Within r2SCAN+U, KFeBP2O8(OH) (space group P2_1/c, monoclinic) is found to have a C46 of 21.5 GPa.
Within r2SCAN, Zr migration by the interstitial mechanism in ZnSe (space group F-43m) (zinc-blende, charge +1, unpaired electrons: 3) (remark: The search reached its limit of time before it had tried every likely hop, so a lower path is likelier than usual; If the spin changes on the way, to 1 unpaired electrons, the barrier in r2SCAN could be as low as 0.78 eV) is found to have a migration barrier for 3D percolation of 1.61 eV.
L12 TmAl3 was studied in r2SCAN (remark: without LO-TO splitting), where its highest optical phonon frequency at Γ equals 290 1/cm.
an Y5SiSe5(100) slab (space group C2/m, monoclinic) (d_slab = 12.1 Å) was studied in r2SCAN, where its surface energy per unit area equals 1.3 J/m2.
cobalt tellurite (space group Pnma, orthorhombic) was studied in r2SCAN+U, where its Co spin moment magnitude (with SOC) equals 2.61 μ_B.
ilmenite-type NiMnO3 (space group R-3) was studied in r2SCAN+U, where its C11 equals 374 GPa, its C12 equals 138 GPa, its C13 equals 132 GPa, its C33 equals 311 GPa, its C44 equals 104 GPa and its C14 equals -0.6 GPa.
GaAs (space group P42/mnm) (at 600 K) was studied in r2SCAN+rVV10, where its median mean free path Λ of thermal energy carriers equals 45 nm, its median vg of heat-carrying phonons equals 2.5 km/s and its τ_median of heat-conducting phonons equals 16 ps.
Within r2SCAN+U, holmium orthoferrite perovskite is found to have a shear modulus G of 92.6 GPa, a Young's modulus of 240 GPa, a Poisson's ratio (μ) of 0.30, a mass density of 8.01 g cm⁻³, a bulk modulus of 197 GPa and a universal anisotropic index of 0.13. In the lab, HoFeO3 (Pnma) shows a density of 7.96 g/cm³ (orthorhombic perovskite).
Within r2SCAN+rVV10, RuAl(110) on WC-ended W2C(110) (ζ-Fe2N structure) is found to have a separation work of 4.45 J/m2, a work of adhesion Wad (at most 2γ_metal) of 4.45 J/m2, a Young–Dupré contact angle of 50 deg and an interlayer distance at the interface of 1.46 Å.
Within r2SCAN+rVV10, Cs2Gd2Bi2S (space group I4/mmm) is found to have a percentage of solar radiation absorbed by an opaque slab of 70 %, a daylight transmission at 10 nm thickness of 45 %, a width of the energy range where the principal components of Re ε differ in sign of 0.03 eV and a mean imaginary dielectric constant ε₂ due to interband transitions at wavelengths of 800 to 2500 nm of 3.2.
Cs3CrO8 (space group I-42m, tetragonal) was studied in r2SCAN, where its atomic volume equals 18 Å3/atom.
Within r2SCAN, CrMn2Fe (space group Fm-3m) is found to have a nearest-neighbour bond length d(Cr–Mn) of 2.54 Å and a nearest-neighbour bond length d(Mn–Fe) of 2.54 Å.
C9H7FO4 (space group P-1) was studied in r2SCAN+rVV10, where its effective mass of holes at 3° to the b-axis equals 3.9 mₑ and its hole effective mass at 18° from the c* axis equals 35 mₑ.
C10H9NO2 (space group P21) was studied in r2SCAN+D3(BJ), where its atomic volume equals 9 Å3/atom. Measurements on C10H9NO2 (P21) find a volume of 9.85 Å³/atom (294 K, diffraction).
Within r2SCAN, PaRhSn (space group P-62m, hexagonal) is found to have a bulk elastic modulus of 129 GPa.
AuGeSe3 (space group C2/m, monoclinic) was studied in r2SCAN+rVV10, where its bare Drude plasma energy equals 2.51 eV, its unscreened plasma energy (minimum over polarisation directions) equals 0.72 eV, its lowest bulk plasmon energy equals 0.80 eV, its width of the transparency window above the plasmon equals 0.39 eV, its percentage of solar radiation absorbed by an opaque slab equals 65 % and its daylight transmission at 10 nm thickness equals 44 %.